LuYO2(O2) (Cm), (100) surface plane, top layer O, then O and Y, from the bulk band edges by HSE06 -> E_vac − E_VBM 6.96 eV
AgZrTiS4 (Imm2) by r2SCAN -> DOS(E_F) 0.31 per eV per atom
LaPd5 (P6/mmm), (11-22) surface plane by r2SCAN -> surface energy σ 1.51 J/m^2
Ag3PuI2Cl6 (C2/m) by r2SCAN+U -> on-site magnetic moment m_Pu 3.95 μB, on-site magnetic moment m_I -0.13 μB
Y6NiI10 (P-1) by r2SCAN -> r2SCAN gap without SOC 0.61 eV
Ag2ZnGeTe4 (I-4), conduction electrons by HSE06 with spin–orbit coupling -> Seebeck coefficient S at room temperature and doping concentration 1e+18 cm⁻³ -338 μV K⁻¹, Seebeck coefficient S at room temperature and doping concentration 1e+19 cm⁻³ -191 μV K⁻¹, Seebeck coefficient S at room temperature and doping concentration 1e+20 cm⁻³ -77 μV K⁻¹, Seebeck coefficient S at room temperature and doping concentration 1e+21 cm⁻³ -28 μV K⁻¹
TiTaN (Cmmm) by r2SCAN -> D_calc 10.48 g/cm^3, decomposition energy ΔE_d (compound minus competing phases) 121 meV atom⁻¹, cohesion energy 7.00 eV per atom, DOS at the Fermi level 0.51 per eV per atom
hexagonal Li3Sb (P63/mmc) by r2SCAN -> ε_∞ 7.17, vibrational part of the static dielectric constant 4.31, refractive index 2.68, birefringence magnitude 0.055, normal-incidence reflectance below the band gap 0.208, electronic part of the polarisability (α_el) 12.7 Å³ per formula unit
CuCdAlS3 (Cm), +1% equibiaxial strain in (001) by PBEsol -> strain energy E_s 1.205 meV atom⁻¹, mean in-plane stress σ_∥ (positive = tensile) 0.960 GPa
Ba3Zr2O6 (I4/mmm) by r2SCAN -> L* value 41, CIE a* -5, CIELAB b* -2, CIELAB chroma 6
Rb3ScSb2Te6 (C2/m) by r2SCAN+rVV10 -> hull distance 0.0 meV atom⁻¹, cohesion energy 3.18 eV per atom, D_calc 5.06 g/cm^3, ΔH_f (incl. SOC) -0.890 eV per atom
Heusler Pd2TiIn, double counting: fixed, kelvin: 600 by PBEsol+DMFT at 600 K with a fixed double counting -> DMFT magnetic-ion character of the band-edge states (lesser of the two edge values, 0 if there is no gap or a broad band defines it) 0.00 %
CeCo9Ge4 (I4/mcm) by r2SCAN -> DOS(E_F) 0.68 per eV per atom
Mn3FeO8 (R-3m) by r2SCAN+U+rVV10 -> saturation magnetic polarisation J_s 1.03 T
SrHfF6 (P21/c), holes in the valence band by HSE06 with spin–orbit coupling (remark: The holes are so heavy that they may hop rather than move in bands, which the calculation assumes) -> Seebeck coefficient S at T = 900 K and doping concentration 1e+18 cm⁻³ 915 μV K⁻¹, Seebeck coefficient S at T = 900 K and doping concentration 1e+19 cm⁻³ 716 μV K⁻¹, Seebeck coefficient S at T = 900 K and doping concentration 1e+20 cm⁻³ 518 μV K⁻¹, Seebeck coefficient S at T = 900 K and doping concentration 1e+21 cm⁻³ 319 μV K⁻¹
Ba8Sb5Cl (I-4) by r2SCAN+rVV10 -> cell volume per atom 40.1 A^3/atom
Mo2TeSe3 (P-6m2) by r2SCAN and r2SCAN+rVV10 -> ε_∞ 14.0, vibrational part of the static dielectric constant 0.55, refractive index 3.74, birefringence magnitude 1.453, normal-incidence reflectance below the band gap 0.335, electronic part of the polarisability (α_el) 25.4 Å³ per formula unit
K3BiTe3 (P213), light: 520, lifetime: 1, gap: HSE06, bands: semilocal by a photovoltaic cell's simulation (drift-diffusion, with HSE06's gap and AMSET on r2SCAN's bands) -> optical-to-electrical conversion efficiency under 520 nm laser irradiation 37.7 %, open-circuit voltage under 520 nm laser illumination 1.20 V, short-circuit current density J_sc normalized to laser irradiance at 520 nm 379 mA/W, fill factor (FF) under a 520 nm laser 83 %
HfTa3Ga2 (Fmm2), (021) surface plane by r2SCAN -> surface energy σ 2.72 J/m^2
GaTaO4 (P-421m) by HSE06 -> computed E_g 4.07 eV [experiment: GaTaO4 (P2/c): band gap 4.61 eV (powder, diffuse reflectance)]
BaAu2SiSe4 (I222) by r2SCAN+rVV10 -> hull distance 26 meV atom⁻¹, cohesion energy 4.03 eV per atom, D_calc 6.74 g/cm^3, ΔH_f (incl. SOC) -0.828 eV per atom
Si-Y-Al-O glass (cation ratio Si:Y:Al = 53:30:17) by r2SCAN+rVV10 (remark: a learned potential made the glass) -> ion-clamped dielectric constant 2.79, static dielectric constant 8.23
C10H10CdCl2N2 (P21/c) by r2SCAN+rVV10 -> C46 1.9 GPa
TaV2PtN (P4/mmm) by r2SCAN -> unscreened free-carrier plasma energy ħω_p 3.69 eV, lowest plasmon excitation energy 14.02 eV, solar energy absorption of an opaque layer 45 %, visible light transmittance of a 10 nm film 17 %, average interband contribution to Im(ε) in the 800–2500 nm range 30